## Cs2NaWBr6 (Fm-3m)
r2SCAN+rVV10 results
net magnetic moment: 0.00 μB/atom

## ScPtZn (Pnma)
r2SCAN+rVV10 results
net magnetic moment: 0.00 μB/atom

## CrFeB2 (I41md)
DFT (PBE) results
net magnetic moment: 0.47 μB/atom

## YThS2 (P4/mmm)
r2SCAN meta-GGA results
net magnetic moment: 0.00 μB/atom

## BiCuF$_6$ (No. 1)
r2SCAN meta-GGA results
net magnetic moment: 0.00 μB/atom

## Ra$_2$YNbO$_6$ (No. 225)
r2SCAN meta-GGA results
net magnetic moment: 0.00 μB/atom

## AlB2-type HoB$_2$, +1% biaxial strain parallel to (0001)
DFT-LDA results
net magnetic moment: 1.38 μB/atom
lab value: HoB2 (P6/mmm): net moment = 3 μB/atom (in a field of 5 T, at 2 K, by magnetisation, on a single crystal)

## MnAs (No. 194)
r2SCAN+U results
net magnetic moment: 2.00 μB/atom
lab value: saturation moment per atom = 1.7 μB (hexagonal NiAs-type, single crystal, 0 K, magnetization)

## K$_4$Cr$_3$F$_{12}$ (No. 123)
DFT (PBE) results
net magnetic moment: 0.53 μB/atom

## LiMg$_2$ReO$_6$ (No. 146)
r2SCAN meta-GGA results
net magnetic moment: 0.00 μB/atom

## rock-salt PbTe (Fm-3m)
DFT (PBEsol) results
net magnetic moment: 0.00 μB/atom

## delta-TaN (Fm-3m)
r2SCAN meta-GGA results
net magnetic moment: 0.00 μB/atom